Table 1. Atomic electron affinity of some elements
Element	EA (kJ/mol)
bromine (Br)	325
astatine (At)	233
magnesium (Mg)	unbound
gold (Au)	223
osmium (Os)	104
helium (He)	unbound
iridium (Ir)	151
aluminum (Al)	42
yttrium (Y)	30